Simulation summary

In the lab, Mo2SeS3 (alloy, P63/mmc) shows an optical gap of 1.79 eV (1 layer, photoluminescence).
Task: estimate the HSE06 hybrid DFT result for Mo2SeS3 in #62.
Answer: calculated lowest direct bandgap 1.94 eV and calculated band-gap energy (incl. SOC) 1.53 eV

Task: estimate the r2SCAN meta-GGA result for Th5GeS4 in #71.
Answer: V/N 24.4 Å³/atom

Task: estimate the r2SCAN+rVV10 result for MgNb2O4 in #51.
Answer: compression modulus 179 GPa

Task: estimate the r2SCAN+U result for Ni3Se4O10Cl2 in #12.
Answer: formation energy from the elements -1.01 eV/atom

Task: estimate the r2SCAN meta-GGA result for MoCrNi2 in #139.
Answer: reflectance at a wavelength of 450 nm 61 %, reflectance at a wavelength of 550 nm 65 %, reflectance at a wavelength of 633 nm 65 % and reflectance at a wavelength of 650 nm 65 %

Task: estimate the r2SCAN meta-GGA result for YGe3 in #63.
Answer: average Bader volume of Y 15.5 Å^3 and average Bader volume of Ge 22.4 Å^3

Task: estimate the r2SCAN+rVV10 result for LSO (11-1) with a LaMg3 (111) overlayer (remark: this method failed a lab check: work of separation).
Answer: separation work 1.40 J/m²

Task: estimate the r2SCAN meta-GGA result for Na3La9O3(BO3)8 in P-62m.
Answer: shortest B–O distance 1.37 Å, shortest La–O distance 2.41 Å and shortest Na–O distance 2.43 Å

Q: What does r2SCAN meta-GGA give for La3RuZn in #2?
A: The rigidity modulus is 14.0 GPa, the modulus of elasticity is 37.1 GPa, the negative ratio of transverse to axial strain is 0.33, the mass density is 6.83 g/cm3, the bulk modulus under hydrostatic loading is 33.5 GPa and the universal anisotropy factor A_U is 0.75.

Q: What does r2SCAN meta-GGA give for Y3Mg in #71?
A: The worst-axis ρ_0λ is 27.6 ×10⁻¹⁶ Ω m².

Task: estimate the r2SCAN meta-GGA result for AlGeP in #156.
Answer: m_h (∥ ab) 0.27 m0 and hole mass parallel to the c-axis 5.2 m0

Q: What does r2SCAN meta-GGA give for LuScSe2 in #187 (2 + 2 superlattice)?
A: The mass density is 7.332 g/cm3, the ⟨d_NN⟩ is 2.740 Å, the unit cell dimension a is 3.863 Å, the c is 13.24 Å, the mean bond length at the Sc site for 6-fold coordination is 2.745 Å and the mean bond length at the Lu site for 6-fold coordination is 2.813 Å.

Q: What does HSE06 hybrid DFT give for a neutral missing Cu atom (4-fold site) in La2Cu3Ga4Al in #115 (30-atom cell, from the pure elements) (remark: doubtful: it includes the strain energy of another functional's geometry)?
A: The formation energy E_f is 1.33 eV.

Q: What does r2SCAN meta-GGA give for Ag3BiS3 in R3c?
A: The E_above_hull is 16 meV atom⁻¹, the cohesive energy of the solid is 3.04 eV/atom, the mass density is 6.54 g/cm3 and the formation energy with SOC is -0.185 eV/atom.

Experiment gives unstrained Mg3BN3 (P63/mmc) a volume of 12.46 Å³/atom (diffraction).
Q: What does MS1 give for Mg3BN3 (magnesium boron nitride) in #194 (+0.75% biaxial strain in the (0001) plane)?
A: The V/N is 12.6 Å³/atom.

Q: What does r2SCAN meta-GGA give for Nd2O2(CN2) in P-3m1 (at 300 K)?
A: The κ_L along a in a single 100 nm grain is 7.7 W/(m·K), the lattice thermal conductivity along the b axis within a single 100 nm grain is 7.7 W/(m·K) and the grain-interior phonon thermal conductivity parallel to c at 100 nm grain size is 3.7 W/(m·K).